DFT results

formula; space group; case; method; result; experimental value
Pd3Sn; R-3m; -; PET-OMat-S (machine-learned potential); volume 16.5 Å³/atom; Pd3Sn (Pm-3m): volume = 15.71 Å³/atom (diffraction)
Pd6AgAl2; Fmmm; in the unit cell of Pd6CuAl2; HSE12; calculated band gap 0.00 eV; -